First-principles data

MgO10P2V2 [P21/c] / r2SCAN+U / energy of formation -2.64 eV/atom
Ag2Au4Zn5 [C2/m] / r²SCAN / energy of formation -0.12 eV/atom
NbRuS4 [P-1] / r2SCAN+rVV10 / energy of formation -0.90 eV/atom
Sc2HfRh9 [P4/mmm] / r²SCAN / energy of formation -0.69 eV/atom
Ga2PdSc3 [P4/mmm] / r²SCAN / energy of formation -0.74 eV/atom
AgGa3Pd2Sr3Zn3 [Cm] / r²SCAN / energy of formation -0.47 eV/atom
Ag2O2Zn [Ibam] / SevenNet-0 (machine-learned potential) / energy of formation -0.56 eV/atom
LiPt4CdP [P4/mmm] / r²SCAN / energy of formation -0.52 eV/atom
BaO8PdS2 [C2/m] / r²SCAN / energy of formation -1.74 eV/atom
PSnY2 [R-3m] / r2SCAN+rVV10 / energy of formation -1.31 eV/atom
B2Mo2Ti [P4/mbm] / r²SCAN / energy of formation -0.68 eV/atom
CaFeScO4 [Pnma] / r2SCAN+U / energy of formation -2.97 eV/atom
La5Sc4Si4 [I4/m] / r²SCAN / energy of formation -0.58 eV/atom
AgAlSnTe4 [I-4] / HSE06 / energy of formation -0.37 eV/atom
Al4GeLa2SiZn2 [Amm2] / r2SCAN+SOC / energy of formation -0.49 eV/atom
Ga5IrSc3 [P-62m] / r²SCAN / energy of formation -0.81 eV/atom
CSn2Zr6 [Fm-3m] / r²SCAN / energy of formation -0.53 eV/atom
Cu7Au [P-6m2] / r²SCAN / energy of formation 0.01 eV/atom
As2CaCu2La [P-3m1] / optB88-vdW / energy of formation -0.92 eV/atom
AgCu3Se2 [C2/m] / MACE-MPA-0 (machine-learned potential) / energy of formation -0.06 eV/atom
F6GeInNa [P312] / PET-MAD-S 1.6 (machine-learned potential) / energy of formation -2.63 eV/atom
karrooite (MgO5Ti2) [Cmcm] / GGA-PBEsol / energy of formation -3.07 eV/atom; vs experiment: formation enthalpy -2509 kJ/mol, or -3.251 eV/atom (298 K, NIST-JANAF thermochemical tables)
HfN4Nb2Zr [P3m1] / HSE06 / energy of formation -1.48 eV/atom
Se7Sn3 [P1] / r2SCAN+rVV10 / energy of formation -0.39 eV/atom